First-principles data

| Compound | Symmetry | Case | Theory | Remark | Result | expt. |
|---|---|---|---|---|---|---|
| monoclinic NiZr2GeSi | C2/m, No. 12 | - | r²SCAN | - | worst-axis ρ_0λ 22.6 ×10⁻¹⁶ Ω m² | - |
| C15 ZrCo2 | Fd-3m | - | PBE | - | a-axis length 6.902 angstrom | a = 6.954 Å (MgCu2 type (C15), X-ray diffraction) |
| amorphous In0.72Ge0.28O1.64 | - | - | r2SCAN with HSE06's shift | a learned potential made the glass | n at 633 nm 2.022 | - |
| orthorhombic La3B4 (lanthanum boride) | Immm, No. 71 | - | r²SCAN | - | B–B nearest-neighbor distance 1.64 angstrom; shortest La–B distance 2.77 angstrom | - |
| triclinic KSbSe2 | P-1, No. 2 | - | r2SCANh | - | mean atomic volume 31.4 A^3/atom | volume = 30.48 Å³/atom (diffraction) |
| rhombohedral SmFe2H6 (samarium iron hydride) | R3m, No. 160 | - | r²SCAN | - | mean atomic volume 7.7 A^3/atom | - |
| orthorhombic Pb2HfGeO8 | Cmm2, No. 35 | - | PBEsol | - | elastic Debye temperature θ_D 421.2 K | - |
| Zn3Mo2O9 | P21/m | - | r²SCAN | - | bulk modulus B 51 GPa | - |
| Fm-3m Pt(111) on R-3m SmSI(0001) | - | - | r2SCAN+rVV10 | - | shortest distance across the interface 2.80 angstrom; interface dipole 1.35 eV | - |
| tetragonal Y2ScMgO (yttrium scandium magnesium oxide) | P4/mmm, No. 123 | - | r²SCAN | - | L* 78; CIE a* -3; CIE b* 3; chroma in the CIE L*a*b* colour space 4 | - |
| cubic EuAlF6 (europium aluminum fluoride) | Fm-3m, No. 225 | - | r²SCAN | - | shortest Al–F distance 1.81 angstrom; shortest Eu–F distance 2.23 angstrom | - |
| C38-type manganese aluminum germanide | - | +0.5% uniaxial strain parallel to [100] | LDA | - | total magnetic moment per atom 0.66 μB per atom | unstrained MnAlGe (Cu2Sb type, P4/nmm): saturation moment per atom = 0.567 μB (spontaneous moment) |
| LaSiP3 | P21/c | P vacancy, site 4e at 0.32 0.71 0.74 | HSE06 | further charges may be stable | (+/0) level relative to the valence band maximum 1.25 eV; (+/0) level's depth below the conduction band minimum 0.02 eV | - |
| tetragonal LaAlGe (lanthanum aluminum germanide) | I41md, No. 109 | - | r2SCAN+SOC | The undoped crystal's own electrons and holes change the coefficient by 10 μV/K or more up to 10²⁰ per cm³ at 300 K, up to 10²¹ at 600 K and up to 10²¹ at 900 K, and the second set's often at heavier doping and lower temperature too. Those values, of which some even have their sign reversed, hang on the overlap, and on giving electrons and holes the same relaxation time. r2SCAN can close a real gap. HSE06 gives these bands no gap | thermopower S (undoped, T = 300 K) -8 μV/K; thermopower S (undoped, T = 600 K) 1 μV/K; thermopower S (undoped, T = 900 K) -2 μV/K | - |
| orthorhombic Ag3Sb (silver antimonide) | Pmmn, No. 59 | - | r²SCAN | - | elastic tensor component C11 114 GPa; elastic tensor component C12 72.2 GPa; elastic tensor component C13 74.4 GPa; elastic tensor component C22 115 GPa; elastic tensor component C23 66.6 GPa; elastic tensor component C33 101 GPa | - |
| Ge (germanium) | - | substitutional Mg dopant, optimal growth conditions for forming the defect | r2SCAN with HSE06 band edges | further charges may be stable | formation energy E_f of the defect with charge 0 for a Fermi level at the top of the valence band 2.10 eV; formation energy E_f of the defect with charge -1 for a Fermi level at the top of the valence band 2.24 eV; formation energy E_f of the defect with charge -2 for a Fermi level at the top of the valence band 2.56 eV | - |
| CdIn4I6 | P4/mnc | - | r2SCAN+rVV10 shifted to the HSE06 gap | - | ordinary-ray index of refraction at a wavelength of 589 nm 3.26; RI at 589 nm (along c) 3.09 | - |
| FeTa3N6 | P-1 | - | r²SCAN | - | mean atomic volume 12.4 A^3/atom | - |
| Sr2PtCuP2 | P-6m2 | (10-12) surface, ending in PtP over 2 Sr | r²SCAN | - | vacuum work function 3.67 eV | - |
| tetragonal CrLaCl2F4 | I4/mmm, No. 139 | collinear AFM, moments changing sign from one (110) plane to the next | PBEsol+U | - | maximum local spin moment 2.880 Bohr magnetons | - |
| Cu3AuZn2 | C2/c | - | r²SCAN | - | optical dielectric constant (real part, 633 nm) -13; imaginary part of the dielectric function at 633 nm 6.5 | - |
| orthorhombic CsRb2SrBr5 (cesium rubidium strontium bromide) | Immm, No. 71 | - | r2SCAN+rVV10 | - | V_zz at the Cs nucleus -2.61 ×10²¹ V/m²; asymmetry parameter of the electric field gradient at Cs 0.99; Cs quadrupolar coupling magnitude 0.217 MHz; highest Cs NQR frequency 0.042 MHz; V_zz at the Rb nucleus -2.84 ×10²¹ V/m²; asymmetry parameter of the electric field gradient at Rb 0.28 | - |
| orthorhombic CaAg2F4 (calcium silver fluoride) | Cmmm, No. 65 | - | r²SCAN | - | band-gap shift per unit pressure -91.1 meV/GPa; computed bandgap volume deformation potential α_V 3.10 eV; computed change in the smallest direct energy gap per unit volumetric strain 3.11 eV; bulk modulus (K) 34.0 GPa | - |
| triclinic La2RhRuO8 (lanthanum rhodium ruthenium oxide) | P-1, No. 2 | - | r²SCAN | - | average spin moment m_s per Rh site including the moments it induces 2 Bohr magnetons; average spin moment m_s per Ru site including the moments it induces 2.9 Bohr magnetons | - |
| Ge2SeTe | - | two-dimensional (2D) nanosheet, in-plane ε_xx = ε_yy = +0.75% | N12-SX | doubtful: it relaxed to a cell whose proportions differ from the given one's by over 8% | electron affinity (EA) 3.12 eV | - |
| triclinic C5H6F6O2 | P1, No. 1 | - | r2SCAN+rVV10 | - | VB1–VB2 splitting 0.01 eV | - |
| 2H-CuFeO2 | P63/mmc | at 300 K | r2SCAN+U | - | median phonon group velocity (heat-carrying modes, κ_max direction) 4.3 km s⁻¹; median relaxation time τ of the heat carriers in the direction of maximum thermal conductivity 24 ps | - |
| cubic Pt-Al compound Pt3Al | Pm-3m, No. 221 | (110) in-plane biaxial strain of +1.6%, no out-of-plane cell relaxation | LAK | - | average DOS within approximately ±0.2 eV of the Fermi level 0.721 states/eV per atom; average Fermi velocity 3.808 10⁵ m/s; strain-induced change in total energy 10.69 meV/atom; mean in-plane normal stress in the tension-positive convention 6.857 GPa | - |
| monoclinic Sr-Au-Sn compound Sr3Au2Sn2(001) slab | C2/m, No. 12 | thickness t = 15.1 Å | r²SCAN | - | surface energy γ 0.72 J m-2 | - |
| Zr2SbP | P63/mmc | (11-20) surface, 9.5 Å film | BEEF-vdW | - | vacuum work function 4.27 eV | - |
| monoclinic Ca2ScZrAs4 (calcium scandium zirconium arsenide) | P2/m, No. 10 | - | r²SCAN | metallic, and in good metals electrons carry most of the heat | Pugh ratio (K/G) 1.83; longitudinal sound velocity 5.18 km s⁻¹; shear-wave speed c_s 2.91 km s⁻¹; average sound velocity 3.24 km s⁻¹; T_D 338 K; lower limit of lattice thermal conductivity 0.75 W m⁻¹ K⁻¹ | - |
| rhombohedral Na2LiTlCl6 (sodium lithium thallium chloride) | R3, No. 146 | - | r2SCAN+rVV10 | - | hole effective mass in the ab plane 3.9 m0; m_h* (∥ c) 20 m0 | - |